DFT results

r2SCAN run on Ag2 Be1 S4 Si1 in I-4, (100)-oriented surface finished: E_surf = 0.61 J m⁻²
r2SCAN run on Hf1 O2 in Pca2_1, Ta_Hf–La_Hf pair (remark: some electrons of La_Hf–Ta_Hf(-5) may be the host's own; La_Hf–Ta_Hf(-5) may not be converged; some electrons of La_Hf–Ta_Hf(-6) may be the host's own; La_Hf–Ta_Hf(-6) may not be converged) finished: ε(-6/-5) − Ev = 4.95 eV
PET-OMat-S (machine-learned potential) run on Ag1 Ir1 S2 in R3m finished: formation energy from the elements = -0.13 eV atom⁻¹
MS-PBEl run on PbHg4S3Te2 in I4/mmm (remark: doubtful: it includes the strain energy of another functional's geometry) finished: formation energy from the elements = -0.04 eV atom⁻¹
r2SCAN run on Ba1 In2 Mg1 Zn2 in P-3m1 finished: interband part of Im ε(ω) at a photon energy of 3 eV = 11, interband part of Im ε(ω) at a photon energy of 5 eV = 3.8
HSE06 run on Ca5 Na2 S8 Si4 in P-3m1 finished: computed minimum direct band gap = 1.51 eV
r2SCAN run on Cu1 S2 in Pa-3 finished: net spin moment = 0.00 μ_B/atom
r2SCAN run on O1 Pd1 Pu1 Te2 in P4/nmm finished: DOS at the Fermi level (SOC included) = 0.87 per eV per atom
r2SCAN+rVV10 run on a-Ge–Sb–Se (22 at.% Ge, 39 at.% Sb and 39 at.% Se) (remark: a learned potential made the glass) finished: density = 5.29 g/cm3
HSE06 + spin-orbit coupling run on In0.375Ga0.625P/Al0.625Ga0.375P on GaP(001) finished: conduction-band offset (Al0.625Ga0.375P minus In0.375Ga0.625P) = -0.259 eV, valence-band offset (In0.375Ga0.625P minus Al0.625Ga0.375P) = 0.526 eV, computed band gap of In0.375Ga0.625P = 1.939 eV, computed band gap of Al0.625Ga0.375P = 2.206 eV
r2SCAN+rVV10 run on Sr2Sc2Bi2As in I4/mmm finished: size of the Sc NMR quadrupolar coupling CQ = 46.7 MHz, highest ν_NQR(Sc) = 9.92 MHz, EFG Vzz (Bi) = -8.03 ×10²¹ V/m², electric field gradient asymmetry η at the bismuth nucleus = 0.00, size of the Bi NMR quadrupolar coupling CQ = 82.0 MHz, highest ν_NQR(Bi) = 13.7 MHz
PBEsol run on β-Cu2HgI4, [001] axis strained uniaxially by +3% finished: computed minimum direct energy gap = 0.548 eV [expt.: Cu2HgI4 (I-42m): band gap = 1.96 eV (film, optical measurement)]
r2SCAN+rVV10 run on C2H9BKN in P2_1/c finished: slope of Eg versus pressure = 120 meV/GPa, computed hydrostatic deformation potential of the gap (dE_g/dlnV) = -1.37 eV, computed logarithmic volume derivative of the minimum direct bandgap = -1.62 eV, bulk modulus B = 11.4 GPa
HSE06 run on C14H14N4S4 in C2/c finished: computed VBM–CBM gap = 4.25 eV
Meep, on r2SCAN+U run on Cu1 O6 V2 in P-1, gap: own, wavelength: 365, period: 100, width: 30, height: 150 finished: ER of the wire-grid polarizer (WGP) at 365 nm = 10.6 dB, wire grid polarizer transmission (365 nm) = 79 %
r2SCAN run on Cu2 Pt8 Ti1 in C2/m finished: size of the Cu NMR quadrupolar coupling CQ = 4.36 MHz, highest ν_NQR(Cu) = 2.48 MHz